Simulation summary

compound & symmetry & case & lab value & functional & remark & result \\
\hline
CdZnSeTe & No. 156 & - & - & PBE & - & mh* (harmonic average over directions) 0.184 m₀ \\
PHF2 & No. 19 & under biaxial strain of -1.5% in the (001) plane & - & rev-vdW-DF2 & doubtful & mh* (harmonic average over directions) 1.435 m₀ \\
cadmium cyanamide (CdCN2) & No. 166 & - & - & PBEsol & doubtful & mh* (harmonic average over directions) 0.819 m₀ \\
Mg2ZrTiO6 & No. 123 & - & - & PBEsol & doubtful & mh* (harmonic average over directions) 1.624 m₀ \\
ScInN2 & No. 166 & - & - & PBEsol & - & mh* (harmonic average over directions) 0.403 m₀; polycrystalline shear modulus in the Voigt-Reuss-Hill approximation 121.1 GPa; modulus of elasticity (Hill average) 301.3 GPa; elastic stiffness c11 382.0 GPa; elastic stiffness c12 112.3 GPa \\
zinc-blende indium phosphide & - & under 1.5 GPa & InP (zincblende, F-43m) at ambient pressure: hole mass = 0.6 m_e & LDA & - & mh* (harmonic average over directions) 0.124 m₀ \\
ScGaAlN3 & I4mm & +3% shear strain between [110] and [001] & - & PBEsol & - & mh* (harmonic average over directions) 0.331 m₀; strain energy 5.355 meV per atom; shearing stress (τ) 5.853 GPa \\
Na7LiO4 & No. 215 & - & - & PBEsol & doubtful & mh* (harmonic average over directions) 1.393 m₀ \\
half-Heusler TiIrSb & - & - & - & LDA & - & mh* (harmonic average over directions) 0.573 m₀; polycrystalline shear modulus in the Voigt-Reuss-Hill approximation 69.47 GPa; modulus of elasticity (Hill average) 184.9 GPa; elastic stiffness c11 264.3 GPa; elastic stiffness c12 141.6 GPa \\
InAl2PAs2 & I-4m2 & +1.5% biaxial strain in the (001) plane & - & LDA & - & mh* (harmonic average over directions) 0.201 m₀; strain energy 3.352 meV per atom; ⟨σ∥⟩ (tension positive) 1.522 GPa \\
CuAu-ordered GaAlAs2 & No. 115 & +1.6% uniaxial deformation along [001] & - & PBEsol & - & mh* (harmonic average over directions) 0.144 m₀; polycrystalline shear modulus in the Voigt-Reuss-Hill approximation 41.03 GPa; modulus of elasticity (Hill average) 102.7 GPa; elastic stiffness c11 133.3 GPa; elastic stiffness c12 24.46 GPa \\
ZrGeO4 & I41/a & - & - & PBEsol & doubtful & mh* (harmonic average over directions) 1.429 m₀ \\
SrPbTi2O6 & No. 25 & under biaxial strain of -0.75% in the (010) plane & - & PBEsol & doubtful & mh* (harmonic average over directions) 0.899 m₀ \\
rock-salt CaS & Fm-3m & - & - & LAK & - & mh* (harmonic average over directions) 0.559 m₀ \\
rock-salt barium selenide & - & under 6 GPa & - & optB88-vdW & - & mh* (harmonic average over directions) 0.396 m₀ \\
CuAu-ordered GaAlN2 & - & under biaxial strain of +0.8% in the (001) plane & - & PBE+D3(BJ) & - & mh* (harmonic average over directions) 0.519 m₀ \\
ScGaN2 & No. 166 & - & - & PBEsol & doubtful & mh* (harmonic average over directions) 0.684 m₀ \\
magnesium oxide (MgO) & No. 225 & under biaxial strain of -3.6% in the (111) plane & unstrained MgO (Fm-3m): Young's modulus = 310 GPa (ceramic, 298 K); unstrained MgO (periclase, Fm-3m): shear modulus = 130.8 GPa (single crystal, 298 K, Hill average from single-crystal moduli) & PBEsol & - & mh* (harmonic average over directions) 0.856 m₀; polycrystalline shear modulus in the Voigt-Reuss-Hill approximation 147.2 GPa; modulus of elasticity (Hill average) 354.8 GPa; strain energy 32.23 meV per atom; ⟨σ∥⟩ (tension positive) -16.30 GPa \\
cubic gallium arsenide & - & under 2 GPa & GaAs (F-43m) at ambient pressure: hole mass = 0.5 m_e (298 K) & RPBE & - & mh* (harmonic average over directions) 0.101 m₀ \\
Ba2ZrTiO6 & No. 123 & - & - & RPBE & - & mh* (harmonic average over directions) 1.309 m₀ \\
rock-salt SrS & Fm-3m & +1% uniaxial strain along [001] & - & LAK & - & mh* (harmonic average over directions) 0.608 m₀; strain energy 0.813 meV per atom; uniaxial stress (tension positive) 1.099 GPa \\
zinc-blende boron arsenide & - & - & shear modulus = 128 GPa (zincblende, single crystal, averaged), Young's modulus = 388 GPa (cubic, single crystal), C11 = 291 GPa (single crystal, 295 K, picosecond interferometry), C12 = 79.5 GPa (cubic, single crystal, 298 K), C44 = 173 GPa (single crystal, 295 K, picosecond interferometry) & PBEsol & - & mh* (harmonic average over directions) 0.228 m₀; polycrystalline shear modulus in the Voigt-Reuss-Hill approximation 127.8 GPa; modulus of elasticity (Hill average) 294.3 GPa; elastic stiffness c11 276.6 GPa; elastic stiffness c12 72.89 GPa; elastic stiffness c44 148.7 GPa \\
HfPtSi & No. 216 & - & - & LDA & - & mh* (harmonic average over directions) 0.440 m₀ \\
3C-silicon carbide & - & -0.8% uniaxial deformation along [110] & unstrained SiC (3C, F-43m): hole mass = 0.45 m_e & GFN1-xTB (tight binding) & - & mh* (harmonic average over directions) 0.726 m₀; strain energy 0.792 meV per atom; uniaxial stress (tension positive) -2.838 GPa \\